- rocksalt titanium(IV) carbide: r2SCAN meta-GGA intrinsic resistivity at 300 K 11.8 μΩ-cm [experiment: resistivity = 52.5 μΩ cm (cubic)]
- RuTi (Pm-3m), in the ZrRu lattice: DFT (PBEsol) intrinsic resistivity at 300 K 11.5 μΩ-cm
- Ga2BeSe4 (I-4): r2SCAN meta-GGA density ρ 4.92 g cm⁻³, energy relative to the most stable decomposition products -8 meV per atom, cohesive energy Ec 3.58 eV atom⁻¹
- Ru2ThGe2 (I4/mmm): r2SCAN meta-GGA V/N 18.2 Å³/atom
- CaInSbTe (P3m1): HSE06 hybrid DFT calculated smallest direct gap 1.12 eV
- aluminium orthovanadate (C2/m): r2SCAN meta-GGA density ρ 3.70 g cm⁻³, energy relative to the most stable decomposition products 11 meV per atom, cohesive energy Ec 6.12 eV atom⁻¹
- K3Ba3CrAs4 (P63mc): r2SCAN meta-GGA max. atomic moment 3.02 μ_B, spontaneous magnetization 0.09 T, magnitude of the spin polarisation P at the Fermi energy 100 %, energy change from FM to the most stable non-FM ordering 49 meV per magnetic atom
- VTiF6 (Fm-3m): HSE06 hybrid DFT V/N 15.1 Å³/atom
- BaAlO(BO3) (Pnma): r2SCAN meta-GGA E_f -3.05 eV atom⁻¹
- rocksalt silver monobromide (Fm-3m): DFT (PBEsol) unit cell dimension a 5.673 Å, density ρ 6.833 g cm⁻³, average nearest-neighbor distance ⟨dNN⟩ 2.836 Å [experiment: a = 5.772 Å (NaCl type, 298 K), density = 6.47 g/cm³ (face centered cubic)]
- MgAgAs-type PbAuY: r2SCAN meta-GGA density ρ 10.43 g cm⁻³, energy relative to the most stable decomposition products -97 meV per atom, cohesive energy Ec 4.28 eV atom⁻¹, Fermi-level density of states 0.03 per eV per atom
- lithium hydrogen fluoride (R-3m): r2SCAN meta-GGA ε_elec from r2SCAN 1.89
- zincblende boron nitride, -1.5% isotropic strain within the (001) plane: SevenNet-0+D3(BJ) (machine-learned potential) (remark: without LO-TO splitting) highest Γ-point phonon frequency 828 cm-1 [experiment: unstrained BN (zinc blende (cubic), F-43m): highest zone-centre phonon = 1056 cm⁻¹ (Raman scattering)]
- rocksalt scandium monoantimonide: DFT (PBEsol) near-Fermi-level density of states (DOS, window half-width ≈ 0.2 eV) 0.183 states/eV per atom, mean Fermi speed 6.911 10⁵ m/s, isotropic shear modulus μ (Hill approximation) 38.62 GPa, Hill-averaged Young's modulus 98.40 GPa, C11 170.9 GPa, C12 23.35 GPa
- HfLi2Rb2Se4 (C222), temperature: 300: r2SCAN meta-GGA largest principal value of the r2SCAN BTE lattice thermal conductivity tensor at 300 K 0.52 W/m-K, lowest directional κL at 300 K (r2SCAN, phonon BTE) 0.35 W/m-K, ratio of κL in the most conductive direction to that in the least conductive at 300 K (Boltzmann transport, r²SCAN) 1.48, isotope-pure κph at T = 300 K, averaged over directions (BTE, r2SCAN) 0.47 W/m-K, average frequency-normalised phonon linewidth at 300 K (Boltzmann transport, r2SCAN) 4.9 %, fraction of the phonon thermal conductivity carried by interband tunneling at 300 K (r2SCAN BTE) 21 %
- BeFe4B (I422): r2SCAN meta-GGA E_f -0.17 eV atom⁻¹
- InZnKH6 (P-6m2): PBE+U harmonic average of the effective mass of holes over crystal directions 1.047 m_0
- YGaN2 (P3m1): mBJ (remark: doubtful) harmonic average of the effective mass of holes over crystal directions 2.551 m_0
- CaLiSbO4 (P2/m): r2SCAN meta-GGA density ρ 4.64 g cm⁻³, energy relative to the most stable decomposition products 55 meV per atom, cohesive energy Ec 4.77 eV atom⁻¹
- TiV2CN2 (P-6m2): HSE06 hybrid DFT highest spin magnetic moment among all atomic sites 0.511 μ_B
- rocksalt titanium(III) nitride: DFT (PBEsol) E_f -1.93 eV atom⁻¹ [experiment: formation enthalpy = -338 kJ/mol, or -1.75 eV/atom (cubic, 298 K)]
- CaHBO3 (P21): r²SCAN+rVV10 shear modulus 35 GPa, Young's modulus (Y) 90 GPa
- ReSr2CsO6 (P21): r2SCAN meta-GGA density ρ 6.25 g cm⁻³, cohesive energy Ec 5.36 eV atom⁻¹
- niobium iron antimonide half-Heusler, at p = 12 GPa: DFT (PBEsol) Poisson's ratio νH in the Hill approximation 0.312, polycrystalline longitudinal sound velocity 6.314 km s⁻¹, transverse wave speed cT in a polycrystalline solid 3.302 km s⁻¹, θD from the mean sound velocity 435.9 K [experiment: NbFeSb (F-43m) at ambient pressure: Debye temperature = 375 K (polycrystal, calorimetric, C/T vs T² fit below 11 K)]